a photodiode's simulation (drift-diffusion, with HSE06's gap and carriers and r²SCAN+rVV10's spectrum) run on Ca3BiN (P6_3/mmc, No. 194) finished: photodiode 3 dB bandwidth = 18.58 GHz, η × f_3dB = 18.51 GHz, saturation photocurrent per unit area = 2381.4 A/cm², quantum efficiency η at λ = 980 nm = 100 %
HSE06+D3 run on CH6F6N3P (R-3m, No. 166) finished: cell length a = 8.243 Å, length of lattice vector c = 16.08 Å, theoretical density = 2.160 g/cm³, average nearest-neighbor distance = 1.274 Å; vs expt.: a = 8.294, c = 17.031 Å (diffraction)